According to DFT-r2SCAN, amorphous Zr73Si27 (remark: a learned potential made the glass) has a density of states at the Fermi level of 0.85 per eV per atom and a band-structure Sommerfeld coefficient γ_band of 2.4 ×10⁻⁴ k_B/K per atom.

According to DFT-PBEsol, α-MgH2 (space group P42/mnm) (at a pressure of 3 GPa) has a lowest Γ-point phonon frequency excluding acoustic modes (imaginary reported as negative) of 145.8 1/cm, a linear thermal expansivity along c at room temperature of 6.269 ppm/°C, a constant-pressure heat capacity (Cp) at room temperature of 35.49 J/(mol K) and an entropy at 298.15 K of 32.34 J/(mol K). Measurements on MgH2 (P42/mnm) at ambient pressure find a heat capacity of 35.4 J/(mol K) (298.15 K, evaluated compilation) and a standard entropy of 31.09 J/(mol K) (298.15 K).

According to r2SCAN+U, SrCo2(AsO4)2 (space group R-3) has a vib. entropy (50 K) of 26 J/(mol K), a vib. entropy (100 K) of 79 J/(mol K), a vib. entropy (200 K) of 187 J/(mol K), a vib. entropy (298 K) of 276 J/(mol K), a vib. entropy (600 K) of 467 J/(mol K) and a vib. entropy (1000 K) of 624 J/(mol K).

At the DFT-r2SCAN level, La5N4F (space group Immm) shows an energy above hull (E_hull) of 30 meV atom⁻¹, a cohesive energy (E_coh) of 5.82 eV per atom, a density of states at the Fermi level of 0.25 per eV per atom, a band value of the electronic specific heat coefficient of 6.0 mJ/(mol K²) and a calculated density of 6.94 g/cm^3.

At the PBEsol+DMFT level, V2InN (space group R-3m) shows an electronic specific heat coefficient C_el/T of 12.168 mJ/(mol K²).

According to DFT-r2SCAN, CaBi2F11 (space group Ibam) has an energy above hull (E_hull) of 60 meV atom⁻¹, a cohesive energy (E_coh) of 3.68 eV per atom, a density of states at the Fermi level of 0.22 per eV per atom, a band value of the electronic specific heat coefficient of 7.1 mJ/(mol K²), a calculated density of 5.01 g/cm^3 and a formation enthalpy with spin-orbit coupling of -2.431 eV per atom.

According to PBEsol+DMFT, TaMoSi2C4 (space group P3m1) has an electronic specific heat coefficient C_el/T of 7.800 mJ/(mol K²).

At the r2SCAN with the coupling to phonons level, LaIrSi3 (space group I4mm) shows a linear specific heat coefficient at the r2SCAN level of 5.18 mJ/(mol K²). Experiment gives it a Sommerfeld coefficient of 4.5 mJ/(mol K²).

At the PET-OMat, harmonic, on a structure that the potential relaxed and DFT didn't level, La5YGe4 (space group R3) shows an upper-to-lower edge frequency ratio of the lowest phonon band gap (machine-learning potential, 1 if no gap) of 1, a zero-point energy from a machine-learned potential of 19.4 meV atom⁻¹ and a vibrational contribution to the entropy at T = 298 K (ML potential) of 442 J/(mol K).

At the DFT-r2SCAN level, Y4MgRu2Zn (space group R-3m) shows an energy above hull (E_hull) of 61 meV atom⁻¹, a cohesive energy (E_coh) of 4.31 eV per atom, a density of states at the Fermi level of 0.57 per eV per atom, a band value of the electronic specific heat coefficient of 10.80 mJ/(mol K²) and a calculated density of 6.22 g/cm^3.

According to PBEsol+DMFT, TaNiPt (space group C2/m) (superlattice with a 2 + 2 repeat) has an electronic specific heat coefficient C_el/T of 3.648 mJ/(mol K²).

At the DFT-r2SCAN level, amorphous Mn35Co31B20P14 (remark: a learned potential made the glass) shows a vibrational entropy at 300 K of 2.92 k_B per atom and a zero-point energy of 51.2 meV atom⁻¹.